Computed values

CaMn3Ge2 in P63/mmc was studied in r²SCAN, where its magnetization equals 0.34 T and its spin polarization P at the Fermi energy equals -25 %.
BaMgAg2Ga in Imm2 was studied in r²SCAN, where its absorption cross section per unit volume of a small sphere in water from 400 to 700 nm equals 25 μm²/μm³ and its absorption cross section per unit volume of a small sphere in water from 700 to 1350 nm equals 4.2 μm²/μm³.
Within r²SCAN+rVV10, Sr4PBr5 in C2/m (T = 300 K) is found to have a phonon frequency below which 50% of the heat is carried of 41 cm⁻¹ and a phonon frequency below which 90% of the heat is carried of 109 cm⁻¹.
Fe2NiRuP2 in Pmc2_1 was studied in r²SCAN, where its density of states at the Fermi energy equals 0.40 per eV per atom.
Fe2CoPd9 in P4/mmm was studied in r²SCAN, where its m(Fe) equals 3.56 μB and its m(Co) equals 2.36 μB.
Within r²SCAN+rVV10 with HSE06 band edges, monolayer PbI2 on Ti2CCl2 (remark: this method failed a lab check: a barrier's change between two contacts, against spectra) is found to have a hole barrier height of 1.835 eV.
MnInHfS3 in Cmcm was studied in r²SCAN, where its rigidity modulus equals 25.5 GPa, its Young's modulus E equals 64.0 GPa, its Poisson's ratio ν equals 0.25, its ρ equals 5.88 g/cm3, its bulk modulus −V(∂P/∂V) equals 37.6 GPa and its universal anisotropic index equals 3.1.
Sr2Pd4Ga3Sb in P-4m2 was studied in r²SCAN, where its calculated band gap in the presence of spin-orbit coupling equals 0.00 eV.
Within LDA, CdCu4O5 in I-4m2 is found to have a calculated band gap E_g of 0.00 eV.
Within r²SCAN + SOC, Nb5Mn4Fe in P4/mmm is found to have a MAE/V of 0.13 MJ/m³ and a net spin magnetization of 0.08 T.
Within r²SCAN, Au4Zn2Sn3 in C2/m is found to have an unscreened Drude plasma frequency ħω_p of 5.82 eV, a smallest principal Drude plasma energy ħω_p of 4.69 eV, an energy of the lowest plasmon mode of 12.10 eV, a plasmonic figure of merit −ε′/ε″ at 633 nm of 0.88, a solar energy absorption of an opaque layer of 24 % and a T_vis of a 10 nm film of 17 %.
Within r²SCAN+rVV10, Na3HoI6 in C2 is found to have an average Na Bader charge of 0.86 e, an average Ho Bader charge of 1.92 e and an average I Bader charge of -0.75 e.
Within r²SCAN, the (100) surface of Pd2TiO6 in P42/mnm is found to have a γ_surf of 1.55 J/m².
Within r²SCAN, LiGdW2O8 (lithium gadolinium tungstate) in P2/c is found to have an energy offset ΔE to the next same-spin valence band of 0.02 eV.
Within r²SCAN+rVV10, La2OTe2 in Ibam is found to have an energy above the ground-state hull of 45 meV atom⁻¹, an E_coh of 5.83 eV atom⁻¹, a ρ of 6.50 g/cm3 and an energy of formation including the spin-orbit interaction of -2.564 eV atom⁻¹.
Within HSE06, the (1-10) face of SnP2O7 (tin(IV) pyrophosphate) in P-1 (O-terminated, with O and PO beneath, from the bulk band edges) is found to have a surface electron affinity (EA) of 4.19 eV.
Experiment gives GeS2 (I-42d) a volume of 22.88 Å³/atom (diffraction). GeS2 (germanium disulfide) in I-42d was studied in rev-vdW-DF2, where its cell volume per atom equals 23.7 Å³/atom.
BaSeO4 in I41/a was studied in r²SCAN, where its ΔE(VB1–VB2) equals 0.05 eV.
SnSbO2Br in Cmcm was studied in HSE06, where its calculated smallest valence-to-conduction band separation at the same k-point equals 2.64 eV, its calculated band gap in the presence of spin-orbit coupling equals 2.21 eV and its calculated direct band gap with SOC equals 2.61 eV.
Within r²SCAN, BaAuAlGe2 in I4mm is found to have a formation enthalpy of -0.51 eV atom⁻¹.
Rb2ThMo3O12 in C2/c was studied in r²SCAN, where its Pugh's ductility index (B/G) equals 1.81, its longitudinal acoustic velocity equals 3.48 km/s, its shear sound velocity equals 1.96 km/s, its Debye-averaged speed of sound equals 2.18 km/s, its T_D equals 255 K and its theoretical minimum κ_L equals 0.63 W/(m K).
CaTeO4 in P2/c was studied in r²SCAN + SOC, where its E_g (r2SCAN+SOC) equals 2.71 eV.
Au substituting for Zn in B2 YbZn in Pm-3m (1 in 16) was studied in PBEsol (remark: doubtful), where its mean density of states in a window of roughly ±0.4 eV centred on E_F equals 4.747 states/eV per atom.
TiWMoCo5 in Amm2 was studied in PBEsol, where its lowest zone-center optical phonon frequency (negative if imaginary) equals 85.05 cm⁻¹.